First-principles data

1. monoclinic CrCl3: DFT-r2SCAN volume 23.5 Å³ per atom [lab value: CrCl3 (P3212): volume = 22.60 Å³/atom (diffraction)]
2. ReK2N3 (Cmcm, no. 63): DFT-r2SCAN volume 20.4 Å³ per atom
3. FeNi2S4 (Fd-3m, no. 227): DFT-r2SCAN volume 16.0 Å³ per atom [lab value: volume = 15.14 Å³/atom (diffraction)]
4. Cu2Ca4BaN4 (P4/ncc, no. 130): DFT-r2SCAN volume 19.1 Å³ per atom [lab value: volume = 19.39 Å³/atom (diffraction)]
5. Pb0.257Sn0.743Te (Fm-3m, no. 225), random mixed crystal: r2SCAN+rVV10 volume 32.6 Å³ per atom
6. Y3MgLi2S6 (C2/m, no. 12): DFT-PBEsol volume 19.2 Å³ per atom
7. Cs2CaF4 (I4/mmm): DFT-r2SCAN volume 21.4 Å³ per atom
8. ZnPdY (Cmcm, no. 63): DFT-r2SCAN volume 19.4 Å³ per atom
9. Mn6Si2B (P-62m, no. 189): DFT-r2SCAN volume 11.9 Å³ per atom
10. C12H8FN3 (P-1, no. 2): r2SCAN+rVV10 volume 9.4 Å³ per atom [lab value: volume = 9.83 Å³/atom (120 K, diffraction)]
11. CoTa3B4 (Pnma, no. 62): DFT-r2SCAN volume 10.5 Å³ per atom
12. B2 ZnAu: DFT-r2SCAN volume 15.6 Å³ per atom [lab value: volume = 15.58 Å³/atom (diffraction)]
13. Pd4Mg3 (R-3, no. 148): DFT-r2SCAN volume 15.5 Å³ per atom
14. BeCaBaSb2 (Cmc2_1, no. 36), at 2 gigapascals: AM05 volume 27.9 Å³ per atom
15. GaFeB (Pmmm, no. 47): DFT-r2SCAN volume 11.3 Å³ per atom
16. L12 Pd3Fe: HISS (remark: doubtful: the run may have ended in a false, metastable or unconverged electronic or spin state) volume 14.5 Å³ per atom
17. NiCo2Ti5Zr2 (P4/mbm, no. 127): DFT-r2SCAN volume 16.1 Å³ per atom
18. CsCl-type AlCo: DFT-PBEsol volume 11.2 Å³ per atom
19. full-Heusler MnRh2Si: DFT-r2SCAN volume 13.2 Å³ per atom
20. AlMg2 (C2/m, no. 12): DFT-r2SCAN volume 20.3 Å³ per atom
21. Ag2Sc2Sr3O5Se2 (I4/mmm, no. 139): r2SCAN+D3(BJ) volume 16.8 Å³ per atom
22. Al3InSb2As2 (R3m, no. 160): vdW-DF2 volume 30.3 Å³ per atom
23. LaPtAs (P63/mmc): DFT-r2SCAN volume 22.6 Å³ per atom
24. Co2Tb2Ge (Cmmm, no. 65): DFT-r2SCAN volume 19.2 Å³ per atom
25. GaAuSeTe (P-6m2, no. 187): rev-vdW-DF2 volume 28.6 Å³ per atom
26. beta-O (R-3m, no. 166): MACE-MPA-0+D3(BJ) (machine-learned potential) volume 19.2 Å³ per atom
27. SnAl2ZnSb4 (I-4, no. 82): r2SCAN+rVV10 volume 30.1 Å³ per atom
28. Nb3MnTe6 (P6_322, no. 182): r2SCAN+rVV10 volume 25.3 Å³ per atom
29. BiAgBaTe3 (P2_1/m, no. 11): DFT-r2SCAN volume 35.1 Å³ per atom
30. Fr2LuInI6 (Fm-3m): DFT-PBEsol volume 47.2 Å³ per atom
31. NbK3O2S2 (Fmm2, no. 42): MACE-MPA-0 (machine-learned potential) volume 27.6 Å³ per atom
32. GaInIr2Ca4N2 (I4/mmm, no. 139): rMS-RPBEl volume 20.2 Å³ per atom